Calculated properties

| Formula | Symmetry | Case | Theory | Remark | Result | experiment |
|---|---|---|---|---|---|---|
| Sn5(PO4)6 | R-3 | - | r2SCAN | - | hole mass (in the ab plane) 9.6 m_e; hole mass (along c) 1.4 m_e | - |
| Zr3Fe4Ge2 | No. 189 | - | r2SCAN | - | formation energy -0.43 eV per atom | - |
| DyAuGe | P63mc | - | r2SCAN | - | formation energy -0.93 eV per atom | - |
| PdSiS3 | No. 12 | - | LDA | doubtful: it includes the strain energy of another functional's geometry | formation energy -0.63 eV per atom | - |
| orthorhombic disilver sulfate | No. 70 | - | PBE+D3 | - | volume 13.9 Å³ per atom | volume 13.40 Å³/atom (diffraction) |
| Sr3Lu2Ag2O5Se2 | I4/mmm | on the lattice of Sr3Sc2Ag2O5Se2 | DD-RSH-CAM | - | calculated smallest direct gap 3.017 eV | - |
| Rb3AcSc2Te6 | No. 12 | - | r2SCAN+rVV10 | - | band centre from the valence band top (filled shells, Ac 5f) -2.55 eV; electrons per atom (filled shells, Te 5s) 1.8; band centre from the valence band top (filled shells, Te 5s) -9.99 eV; electrons per atom (filled shells, Te 5p) 4.8; band centre from the valence band top (filled shells, Te 5p) -1.63 eV | - |
| Nb2Fe5SiB2 | No. 127 | - | r2SCAN | - | electrons per atom (filled shells, Nb 4d) 4.1; band centre from the Fermi level (filled shells, Nb 4d) -3.20 eV; electrons per atom (filled shells, Fe 3d) 7.0; band centre from the Fermi level (filled shells, Fe 3d) -2.10 eV; electrons per atom (filled shells, Si 3p) 2.9; band centre from the Fermi level (filled shells, Si 3p) -4.48 eV | - |
| CoAuBi3 | P21/m | +2% biaxial strain in the (001) plane | HISS+SOC | - | calculated band gap 0.00 eV | - |
| Pd5InAl4 | No. 123 | - | r2SCAN | - | shear modulus 53.9 GPa; Young's modulus 145 GPa; Poisson ratio 0.35; density 8.44 g/cm³; hydrostatic bulk modulus 159 GPa; universal anisotropy index 0.83 | - |
| Bi3(TeO6)(BO3) | P63 | (10-10) surface, ending in 2 O over O, from the bulk band edges | HSE06 | - | surface electron affinity 3.37 eV | - |
| HSeF | No. 1 | - | HSE06 | - | calculated band gap 0.00 eV | - |
| NiRh2Al3 | No. 123 | - | r2SCAN | - | interband ε2 (3 eV) 10; interband ε2 (5 eV) 5.9 | - |
| fcc Pd(111) on an orthorhombic GeS(100) substrate | - | - | r2SCAN+rVV10 | - | shortest distance across 2.37 Å; interface dipole 1.07 eV | - |
| VPdGa | P-62m | - | MACE-MPA-0 (machine-learned potential) | - | formation energy -0.30 eV per atom | - |
| half-Heusler DyAuPb | - | - | r2SCAN | - | elastic constant (C11) 127 GPa; elastic constant (C12) 59.9 GPa; elastic constant (C44) 44.6 GPa | - |